Computed values

- TiVC in #160: PBEsol energy of formation -0.58 eV/atom
- Mg3Fe2O4(OH)4 in #164: r²SCAN+rVV10 density 3.36 g/cm³, energy above competing phases 47 meV/atom, cohesive energy 4.74 eV/atom
- Th2ScH6 in #71: r²SCAN+rVV10 bulk modulus 94 GPa
- Ta2ReB3 in #63: PBE shear modulus 188 GPa, Young's modulus 469 GPa
- ordered CuAl0.5In0.5Te2 in #82: PBEsol longitudinal speed of sound in a polycrystal 3.842 km/s, transverse speed of sound in a polycrystal 1.999 km/s, elastic Debye temperature 218.8 K
- ScCrB4 in #65: r2SCAN largest atomic moment 1.46 μB, magnetisation 0.00 T, size of the spin polarisation at Fermi level 0.0 %, lead of parallel spins over the best other order -174 meV per magnetic atom
- MoCrCo2B6 in Amm2: PBE volume 8.1 Å³/atom
- rock-salt lead selenide in #225, at 2 GPa: PET-OMAD-S (machine-learned potential) longitudinal speed of sound in a polycrystal 3.171 km/s, transverse speed of sound in a polycrystal 1.629 km/s, elastic Debye temperature 180.2 K; vs experiment: PbSe (Fm-3m) at ambient pressure: longitudinal speed of sound = 3200 m/s, or 3.2 km/s (300 K, ultrasonic pulse-echo), transverse speed of sound = 1750 m/s, or 1.75 km/s (300 K, ultrasonic pulse-echo), Debye temperature = 138 K (200 K, calorimetric)
- perovskite RbUO3: r2SCAN energy of formation -3.18 eV/atom; vs experiment: formation enthalpy = -1521 kJ/mol (298.15 K, solution calorimetry)
- CoBr2 (cobalt bromide), ultrathin sheet, two layers, parallel, Br over a deeper Br: rev-vdW-DF2 largest spin moment on one atom 2.423 μB
- ThIr in #63: r2SCAN net moment 0.00 μB/atom
- ZrNbC in #160: PET-MAD-S 1.6 (machine-learned potential) elastic constant C11 235.7 GPa, elastic constant C12 123.2 GPa, elastic constant C13 74.20 GPa, elastic constant C33 218.7 GPa, elastic constant C44 -138.8 GPa